Simulation summary

## tetragonal RbF2 (I4/mmm), +1% uniaxial strain along [100]
HSE06 results
calculated bandgap: 0.0 eV

## trigonal Cu6PtTe6 (P-31m)
HSE06 results
calculated bandgap: 0.0 eV

## hexagonal Nb4CP2 (P-62m)
r2SCAN results
ΔEf: -0.9 eV/atom

## rhombohedral Er3Zn6Si2 (R-3m)
r2SCAN results
shear modulus μ: 53 GPa
elastic modulus (E): 132 GPa

## C28H22CuN8O6 (P-1)
r2SCAN+rVV10 results
effective mass of holes in a direction inclined at 23° to [11−1]: 16 m_0

## monoclinic Ta5Nb5W2 (C2/m)
HISS results
average DOS within approximately ±0.4 eV of the Fermi level: 0.912 states/eV per atom

## monoclinic CdZn2HgSeTe3 (Cm), +1% biaxial strain in the (001) plane
Stillinger-Weber (force field) results
lowest ω_opt(Γ) (< 0 if imaginary): 66.10 1/cm

## tetragonal La2Pd9Bi (P4/mmm)
r2SCAN results
La 5d PDOS per atom integrated over occupied states: 2.2
EF-referenced center of mass of the occupied La 5d partial DOS: -3.09 eV
La 4f PDOS per atom integrated over occupied states: 0.3
EF-referenced center of mass of the occupied La 4f partial DOS: -2.56 eV
Pd 4d PDOS per atom integrated over occupied states: 9.3
EF-referenced center of mass of the occupied Pd 4d partial DOS: -2.81 eV

## tetragonal Sr2PtAgN (P4/mmm)
r2SCAN results
Pt 5d PDOS per atom integrated over occupied states: 8.6
EF-referenced center of mass of the occupied Pt 5d partial DOS: -4.08 eV
Ag 4d PDOS per atom integrated over occupied states: 9.9
EF-referenced center of mass of the occupied Ag 4d partial DOS: -5.14 eV
N 2p PDOS per atom integrated over occupied states: 4.4
EF-referenced center of mass of the occupied N 2p partial DOS: -4.70 eV

## orthorhombic YMoB4 (Pbam), silicon incorporated on the boron sublattice, site 4h at 0.21 0.81 0.5, in the growth that favours it most
r2SCAN with HSE06 band edges results
defect formation energy at mid-gap: 0.86 eV

## Ti16MnC8As7 (P-6m2)
r2SCAN results
ΔEf: -0.9 eV/atom

## orthorhombic SnSiC2 (Pna2_1)
r2SCAN+rVV10 results
atomic volume: 13 Å^3/atom

## monoclinic C8H6AgN3O2 (P2_1/c)
r2SCAN+rVV10 results
ΔEf: -0.1 eV/atom

## tetragonal PbTiO3 (P4mm)
PET-OMAD-S (machine-learned potential) results
remark: doubtful: it relaxed to a cell whose proportions differ from the given one's by over 8%
atomic volume: 13 Å^3/atom
measured: volume = 12.68 Å³/atom (298 K, diffraction)

## monoclinic Zr2Pd2Al (C2/c)
r2SCAN results
bulk modulus B: 143 GPa

## triclinic C26H24Cl2CoN4O8 (P-1)
r2SCAN+rVV10 results
N 2p PDOS per atom integrated over occupied states: 3.6
nitrogen 2p band centre (filled states only, valence band top at zero): -5.94 eV
H 1s PDOS per atom integrated over occupied states: 0.6
hydrogen 1s band centre (filled states only, valence band top at zero): -7.22 eV
Co 3d PDOS per atom integrated over occupied states: 7.2
cobalt 3d band centre (filled states only, valence band top at zero): -1.77 eV